{"formula": "rhombohedral LaAlO3", "sg": "R-3c", "case": "-0.8% uniaxial strain along [0001]", "lab value": "unstrained LaAlO3 (R-3c): refractive index 2 (at 1240 nm, spectroscopic ellipsometry)", "xc": "HSE06+BSE", "refractive index at 589 nm with excitons": 2.149}